Simulation summary

Compound  Symmetry  System  Theory  Remark  Theoretical energy gap [eV]  experiment
SrCu2Se2  I4/mmm  -  HSE06  -  1.8  -
Sr2NiPaO6  C2/m  -  HSE06  -  1.7  -
ordered Ag2Cd0.5Hg0.5SnS2Se2  P1  at 1 gigapascals  HSE06  -  0.9  -
TiMnCrO6  P312  sheared by +2.4% between the [0001] and [1-100] axes  HSE06  not the ground state  1.8  -
Sr2LuNbO6 double perovskite  -  (010) surface, slab thickness = 8.7 Å  HISS  -  5.2  -
tetragonal lanthanum vanadate  -  -  HSE06  -  4.7  LaVO4 (P21/c): optical gap = 3.4 eV (roughly, from a Tauc plot that assumes an indirect gap, at room temperature, by diffuse reflectance, on a polycrystal)
rocksalt potassium bromide  Fm-3m  -3% [111] uniaxial strain  GW (G0W0 from r2SCAN)  -  7.3  unstrained KBr (Fm-3m): band gap = 7.5 eV
β-K2SO4-type rubidium tetrabromozincate  -  -  HSE06  -  5.0  -
Tl2US3  P21/m  -  HSE06  -  2.1  -
GdCu2  Imma  +3% biaxial strain in the (001) plane, other dimensions held  HSE06  -  0.0  -
BaAg2SnS4  I222  single point on the r2SCAN geometry  r2SCANh  -  1.4  band gap = 1.88 eV (orthorhombic, single crystal)
MnRhCoSi  F-43m  biaxial ε∥ = -1%, (001) plane  LDA  -  0.0  -
Y2HgI2  R-3m  -  HSE06  -  0.0  -
Ra2NiCl6  Fm-3m  -  r2SCAN+U+rVV10  -  3.2  -
Ag4TeO5  I4  -  r²SCAN  -  0.0  -
RbMg4PAs2  P4/mmm  -  OFR2  -  1.4  -